Simulation summary

| Crystal | Symmetry | Case | expt. | Functional | Remark | Result |
|---|---|---|---|---|---|---|
| GaInSe2 | Cm | 2D form, 4L | - | r²SCAN+rVV10 | - | cleavage energy Ecl 0.39 J/m² |
| URe2B2C | Immm | - | - | DFT-r2SCAN | - | atomic volume 12.6 Å³ per atom |
| HfRb2P2 | Ibam | - | - | DFT-r2SCAN | - | mass per unit volume 3.99 g/cm³; energy relative to competing phases -38 meV/atom; cohesive energy 3.78 eV/atom |
| rock salt PbTe | Fm-3m | - | smallest direct gap = 0.32 eV (rocksalt, 300 K) | GW (G0W0@PBE) | - | computed min. direct gap 1.015 eV |
| cubic LaH2 | - | +3% (001) biaxial strain, out-of-plane dimension fixed | - | SevenNet-0 (machine-learned potential) | - | lowest Γ-point phonon frequency excluding acoustic modes (imaginary reported as negative) 490.0 cm-1 |
| NaNO3 | Cc | - | NaNO3 (R-3c): formation enthalpy = -470 kJ/mol (at 298 K, from a table of selected values) | DFT-r2SCAN | - | formation energy per atom -0.97 eV/atom |
| rutile SnO2 | - | - | electron mass = 0.3 m_e (density-of-states) | GLLB-SC | - | average electron effective mass 0.25 m_e |
| BiCl3 | R-3 | (0001) facet | - | HSE06, with the vacuum from r²SCAN+rVV10 | - | surface HSE06 ionization potential 8.23 eV; surface hybrid-functional (HSE06) electron affinity at the most stable facet 4.21 eV |
| NaN3 | Pmmn | - | - | an optimally tuned hybrid | - | computed E_gap 7.96 eV |
| Pd3KO6 | C2221 | - | - | DFT-PBE | - | atomic volume 19.8 Å³ per atom |
| Nb3TaP4 | C2 | - | - | PET-OMAD-S (machine-learned potential) | - | polycrystalline shear modulus in the Voigt-Reuss-Hill approximation 97.24 GPa; Hill Young's modulus EH 247.8 GPa; max. Γ phonon freq. (computed cell) 390.8 cm-1; excess enthalpy over a mechanical mixture of I41md NbP and I41md TaP -1.808 meV/atom; Voigt-Reuss-Hill Poisson ratio ν_VRH 0.274; longitudinal sound velocity vl (polycrystalline) 6.332 km/s |
| GaIn3S4 | Cm | 2D form, number of layers: 1 | - | PBE+D3(BJ) | - | cleavage energy Ecl 0.30 J/m² |
| AlCsO2 | Fd-3m | - | - | DFT-r2SCAN | - | net magnetization 0.00 μB per atom |
| BiSbTe3 | - | 2D form, both in-plane lattice constants changed by +1.5% | - | HSE06@PBE | - | computed E_gap 1.05 eV |
| Fe2CoGeO6 | R3 | - | - | r²SCAN+U | - | mass per unit volume 5.66 g/cm³; energy relative to competing phases 42 meV/atom |
| Ba-I | - | under 3 GPa | - | revTPSS | - | density of electronic states g(E) within roughly 0.2 eV on either side of the Fermi level 1.282 states/eV per atom; mean Fermi velocity ⟨vF⟩ 4.132 10⁵ m/s |
| BiLi3Te3 | R3c | - | - | r²SCAN+rVV10 | - | mass per unit volume 5.13 g/cm³; energy relative to competing phases 79 meV/atom; cohesive energy 2.91 eV/atom |
| layered MnLi2O3 | C2/m | - | density = 3.9 g/cm³ (monoclinic) | DFT-r2SCAN | - | mass per unit volume 3.95 g/cm³; energy relative to competing phases -83 meV/atom; cohesive energy 4.74 eV/atom |
| Zr3FeCo4 | Im-3m | - | - | DFT-r2SCAN | - | maximum local magnetic moment 3.35 Bohr magnetons; μ_0M_s 0.75 T; modulus of the electron spin polarization P(EF) 50 %; lowest energy among non-FM spin configurations, referenced to FM 103 meV per magnetic atom |
| Al3ThLa2 | Cmcm | - | - | DFT-r2SCAN | the magnetic order is undecided | maximum local magnetic moment 0.19 Bohr magnetons; μ_0M_s 0.10 T; modulus of the electron spin polarization P(EF) 41 %; lowest energy among non-FM spin configurations, referenced to FM 24 meV per magnetic atom |
| Ga6P5As | Cm | - | - | DFT-r2SCAN | doubtful | average electron effective mass 0.31 m_e |
| BeRuNiSi | F-43m | - | - | DFT-r2SCAN | - | shear modulus μ 101 GPa; tensile modulus 265 GPa |
| BeO | P42/mnm | - | BeO (P63mc): transverse speed of sound = 7.41 km/s (298 K), Debye temperature = 1173 K (approximate) | DFT-PBEsol | - | vt (polycrystal) 6.639 km/s; Debye characteristic temperature from elastic data 1138 K |
| SnPdAuIn | P3m1 | - | - | PET-MAD-S 1.6 (machine-learned potential) | without LO-TO splitting | highest phonon wavenumber at q = 0 (without LO–TO splitting) 184 cm-1 |